PBEsol gives rock-salt BaO in Fm-3m (+1.5% shear strain between [001] and [110]) a lowest ω_opt(Γ) (< 0 if imaginary) of 77.80 cm-1.
r2SCAN predicts that VZn5 in Cmmm has an unscreened plasma frequency of 3.51 eV, a root-mean-square Fermi velocity of 4.59 ×10⁵ m/s, an electrical resistivity times electron MFP of 20.2 ×10⁻¹⁶ Ω m², a lowest Drude plasma frequency of 2.99 eV, a largest principal plasma frequency of 4.18 eV and a product of bulk resistivity and mean free path (ρ0λ) along the optimal axis of 14.6 ×10⁻¹⁶ Ω m².
PBEsol predicts that Ru4AlGa3 in Im-3m has a longitudinal sound velocity vl (polycrystalline) of 6.094 km s⁻¹, an isotropic aggregate VS of 3.277 km s⁻¹ and a Debye temperature from elastic constants of 459.6 K.
r2SCAN+rVV10 gives monoclinic Ta2PtSe2S4 in No. 12 an interband contribution to ε2 at 0.5 eV of 3.9, an interband contribution to ε2 at 0.75 eV of 4.1, an interband contribution to ε2 at 1 eV of 2.9, an interband contribution to ε2 at 1.25 eV of 2.3, an interband contribution to ε2 at 1.5 eV of 3.8 and an interband contribution to ε2 at 2 eV of 4.2.
PBEsol predicts that tetragonal Ba2V2Se2OF2 in No. 139 (uniaxial strain ∥ [100]: +1.5%) (remark: not the ground state; doubtful) has a lowest ω_opt(Γ) (< 0 if imaginary) of -102.8 cm-1.
PBEsol gives tetragonal Pb4GeSTe4 in No. 107 a volume of 31 Å³ per atom.
r2SCAN predicts that orthorhombic RuSbAs(010) in No. 31 (Sb termination above Ru, from the bulk band edges) has a conduction band minimum below the vacuum level of 4.9 eV.
r2SCAN gives Lu2Hf2O7 in C2/m a ν of the strongest IR band of 511 cm-1, an intensity of the strongest IR band of 2075 km/mol, a total IR intensity of 9571 km/mol and a highest polar longitudinal optical phonon frequency of 948 cm-1.
r2SCAN gives Y4GeSe3 in I4/mmm a formation energy per atom of -1.9 eV per atom.
r2SCAN predicts that Mg7Ag2Au2 in Imm2 has a spectral width of the hyperbolic regime of 0.00 eV and a mean ε2 over 800–2500 nm (interband only, no Drude term) of 53.
r2SCAN+U predicts that monoclinic Tl2CaFe3F12 in No. 12 has an average net Bader charge per Tl atom of 0.91 e, an average net Bader charge per Ca atom of 1.70 e, an average net Bader charge per Fe atom of 1.97 e and an average net Bader charge per F atom of -0.78 e.
r2SCAN gives trigonal Ta4Al2CN in No. 164 a lattice parameter a of 3.019 Å, a unit-cell edge length c of 14.21 Å, a theoretical density of 11.90 g/cc and a ⟨dNN⟩ of 2.344 Å.
r2SCAN+SOC predicts that tetragonal Pt5AgSi in No. 123 has a DOS near EF (about ±0.4 eV) of 0.679 states/eV per atom.
r2SCAN with HSE06 band edges gives Cl_S in monoclinic Ca2P2S6 in No. 14 (Wyckoff 4e, x = 0.08, y = 0.19, z = 0.93) (remark: further charges may be stable) an unpaired-electron count n_unp at a net charge of +1 of 0.00, an unpaired-electron count n_unp at a net charge of 0 of 1 and an unpaired-electron count n_unp at a net charge of -1 of 0.00.
DD-RSH-CAM with spin-orbit coupling predicts that orthorhombic SrGeSe2 in No. 26 has a calculated bandgap of 1.2 eV.
HSE06 gives substitutional Pt on the Co site at the CoSi2(001)/Si(001) interface (7-fold model) (1.69×10¹⁴ atoms/cm²) (remark: the contact is strongly strained; an idealized interface; the same calculation in r2SCAN failed its lab check) an impurity energy on the Co sublattice in the first atomic plane of CoSi2, referenced to the principal interfacial site of 0.00 eV and an E(Co site, bulk CoSi2) − E(main interface site) of 0.46 eV.
r2SCAN+rVV10 with HSE06 band edges predicts that O_i in monoclinic SrSeO3 (strontium selenite) in No. 14 (Δμ at the growth limit of lowest defect ΔHf) (remark: further charges may be stable) has a formation energy with the Fermi level at midgap of 0.91 eV.
r2SCAN predicts that monoclinic Zr2Ti3Co2 in No. 12 has a spectral reflectance R(λ) at 450 nm of 56 %, a spectral reflectance R(λ) at 550 nm of 56 %, a spectral reflectance R(λ) at 633 nm of 57 % and a spectral reflectance R(λ) at 650 nm of 59 %.
rev-vdW-DF2 gives triclinic C12H12Cl4N2Pt in No. 2 (remark: doubtful: it includes the strain energy of another functional's geometry) a formation energy per atom of -0.2 eV per atom.
PBE0 gives orthorhombic Mg2ZnCdPt2O8 in No. 44 a calculated bandgap of 3.5 eV.
r2SCAN gives Ti5C4O in R-3m a ρλ product along the least favorable axis of 16.0 ×10⁻¹⁶ Ω m².
LDA predicts that monoclinic Pd7In3 in No. 12 has a DOS near EF (about ±0.2 eV) of 0.300 states/eV per atom.
r2SCAN predicts that SrRhSi2 in Cmcm has a formation energy per atom of -0.7 eV per atom.
PBEsol predicts that MnFe3 in R-3m (+2.4% uniaxial strain along [0001]) has a net magnetic moment μ of 1.8 μB/atom.
PBEsol gives tetragonal CdHfZn in No. 107 a formation energy per atom of -0.1 eV per atom.
rVV10 predicts that tetragonal RbSn2Br5 in No. 140 has a lattice parameter a of 8.451 Å and a unit-cell edge length c of 14.481 Å. In experiments on it, a = 8.433, c = 14.735 Å (tetragonal, (NH4)Pb2Br5 type, 295 K, neutron powder diffraction).
HSE06 gives Co2PtAl3 in P4/mmm a lowest ω_opt(Γ) (< 0 if imaginary) of 76.86 cm-1.
HSE06 gives KSbO2 in C2/c a calculated bandgap of 2.8 eV.
r2SCAN predicts that rhombohedral Hf2CuAl3 in No. 166 has a Curie point of 37 K, a mean-field transition temperature TMF of 75 K, a Weiss temperature θW of 75 K and a magnon energy bandwidth of 268 meV.
HSE06 predicts that trigonal LiPdIrF6 in No. 163 has a calculated direct gap Eg^dir of 2.54 eV.
r2SCAN gives narsarsukite (Na2TiSi4O11) a Ti 3d electron count per atom (filled states) of 1.9, a Ti 3d-band center vs. VBM (occupied states) of -3.13 eV, a Si 3p electron count per atom (filled states) of 0.9, a Si 3p-band center vs. VBM (occupied states) of -5.50 eV, an O 2p electron count per atom (filled states) of 5.1 and an O 2p-band center vs. VBM (occupied states) of -3.38 eV.
HSE12s predicts that tetragonal MgAg2MoSe4 in No. 82 (remark: not the ground state; without LO-TO splitting) has a highest-frequency Γ mode without LO–TO splitting of 276 cm-1.